At the DFT (r2SCAN) level, FeGe2 [I4/mcm] shows a field gradient Vzz (Fe) of -0.81 ×10²¹ V/m², a field gradient's asymmetry (Fe) of 0.00, a field gradient Vzz (Ge) of -7.81 ×10²¹ V/m², a field gradient's asymmetry (Ge) of 0.84, a quadrupole coupling size (Ge) of 37.0 MHz and a highest NQR line (Ge) of 5.80 MHz.
According to r²SCAN+rVV10, Al2MgSe3Te [P1] has a mean phonon frequency (Mg) of 238 cm-1, a mean phonon frequency (Al) of 307 cm-1, a mean phonon frequency (Te) of 106 cm-1 and a mean phonon frequency (Se) of 142 cm-1.
At the r²SCAN+rVV10 level, Br9CsRb2Sb2 [P-3m1] shows a hole mass (in the ab plane) of 2.0 m_e and a hole mass (along c) of 0.37 m_e.
At the r²SCAN+rVV10 level, B1 NdSe shows a volume of 26.3 Å³/atom. In experiments on NdSe (Fm-3m), the volume is 25.40 Å³/atom (diffraction).
According to r²SCAN+U, Ce6NbO12 [R-3] has an electrons per atom (filled shells, O 2p) of 4.8 and a band centre from the Fermi level (filled shells, O 2p) of -4.18 eV.
At the DFT (r2SCAN) level, Al3MoNi12 [P4/mmm] shows a magnetisation of 0.077 T and a spin polarisation at Fermi level of -47 %.
At the DFT (r2SCAN) level, NiPd2Sc3Sn3 [P-62m] shows a wavelength (dip in reflectance) of 440 nm and a reflectance (dip in reflectance) of 47 %.
According to DFT (r2SCAN), Ti3InC [Cmcm] has an absorption of a small sphere in water (400 to 700 nm) of 15 μm²/μm³ and an absorption of a small sphere in water (700 to 1350 nm) of 5.4 μm²/μm³.
According to DFT (r2SCAN), O6Rb3ScTe [R-3c] has a net magnetic moment of 0.00 μB/atom.
According to DFT (r2SCAN), Mg4MnN4 [P-1] has an elastic constant (C45) of 8.8 GPa, an elastic constant (C46) of 2.1 GPa and an elastic constant (C56) of 5.5 GPa.
According to r²SCAN+D3(BJ), C10H7Sb3 [P-1] has a formation energy of 0.34 eV/atom.
At the DFT (PBEsol) level, HgZrF6 [R-3] shows a lowest optical phonon at the zone centre (negative if imaginary) of 41.60 cm⁻¹, a mean electronic relative permittivity of 2.425, a long-wavelength refractive index (mean over directions) of 1.557 and a birefringence (extraordinary less ordinary index) of 0.010.
At the r²SCAN+rVV10 level, AsBaCdPSr [Cmc21] shows an elastic constant (C44) of 23.0 GPa, an elastic constant (C55) of 34.1 GPa and an elastic constant (C66) of 39.4 GPa.
According to r²SCANh, trigonal Br9Cs3Sb2 has a formation energy of -1.36 eV/atom.
According to DFT (PBEsol), CaHf2O6Pb [Imm2] (under biaxial strain of +1% in the (100) plane) has a lowest optical phonon at the zone centre (negative if imaginary) of -43.45 cm⁻¹, a mean electronic relative permittivity of 5.438 and a long-wavelength refractive index (mean over directions) of 2.332.
At the DFT (PBEsol) level, AlB2N3 [P3m1] (under 5 GPa pressure) shows a lowest optical phonon at the zone centre (negative if imaginary) of 233.8 cm⁻¹, a mean lattice thermal conductivity at 300 K of 147.6 W/(m K), a lattice thermal conductivity across the c axis at 300 K of 169.9 W/(m K), a lattice thermal conductivity along the c axis at 300 K of 102.8 W/(m K) and a mean lattice thermal conductivity at 300 K with a single isotope of each element of 159.9 W/(m K).
According to rVV10, SSiTe [P2/m] (remark: without LO-TO splitting) has a highest zone-center phonon frequency of 417 cm-1.
According to PET-OMAD-S+D3(BJ) (machine-learned potential), CO2 [R-3c] has a lowest optical phonon at the zone centre (negative if imaginary) of 27.02 cm⁻¹.
At the DFT (r2SCAN) level, La6PdPt2Ru [R3] shows a states at Fermi level with spin-orbit coupling of 0.79 per eV per atom.
At the DFT (r2SCAN) level, Cu6La2P3 [P-62m] shows a field gradient Vzz (La) of -0.92 ×10²¹ V/m², a field gradient's asymmetry (La) of 0.00, a quadrupole coupling size (La) of 4.58 MHz, a highest NQR line (La) of 0.981 MHz, a field gradient Vzz (P) of 2.97 ×10²¹ V/m² and a field gradient's asymmetry (P) of 0.20.
According to r²SCAN with HSE06 band edges, O(i) in B8 BaO has a zero phonon line (electron capture at charge -1) of 2.21 eV, a relaxation energy (electron capture at charge -1) of 1.44 eV, a mean phonon energy (electron capture at charge -1) of 47 meV and a lower bound on the Huang Rhys factor (electron capture at charge -1) of 30.6.
At the HSE12s level, Ge3LaPt [I4mm] (ε_[001] = +1.5%, uniaxial) shows a calculated band gap of 0.00 eV.
According to DFT (r2SCAN), CuRh2Sb [Fm-3m] has a volume of 14.6 Å³/atom.
According to DFT (r2SCAN), AlGe4Ni15 [P4/mmm] has a magnetisation of 0.093 T and a spin polarisation at Fermi level of -68 %.
At the hybrid DFT (HSE06) level, Ag2F8Pb [C2/m] shows a calculated band gap of 2.20 eV.
At the r²SCAN+rVV10 shifted to the HSE06 gap level, Na2SrPbCl6 [R3] shows a refractive index at 589 nm (across c) of 1.79 and a refractive index at 589 nm (along c) of 1.77.
At the r²SCAN + SOC level, FePtV6 [Pm-3] shows an orbital moments (spins along a, Fe) of 0.035 μB.
According to DFT (r2SCAN), Ag2BaSe2(001) surface [I41/amd] (remark: perhaps lowered by a distortion) has a surface energy of 0.29 J/m2.
According to r²SCAN+rVV10, C18H17FO4 [P-1] has a mean electron effective mass of 22.00 m_e.
According to DD-RSH-CAM, V(K) in BF2KO [P21/c] (crystallographic site 4e, x/a = 0.1, y/b = 0.09, z/c = 0.43) (remark: further charges may be stable) has a transition level above valence band (0/-1) of 3.94 eV and a transition level below conduction band (0/-1) of 8.11 eV.
At the DFT (r2SCAN) level, Ba5Ga5Sb [P-6m2] shows an interband ε2 (3 eV) of 14 and an interband ε2 (5 eV) of 4.7.
According to hybrid DFT (HSE06), CoGeO3 [R-3] has a sizes of the largest moments within atomic spheres (Co) of 2.60 μB. In experiments on CoGeO3 (C2/c), the ordered moment is 2.86 μB (single crystal, for Co, 3 K, single-crystal neutron diffraction).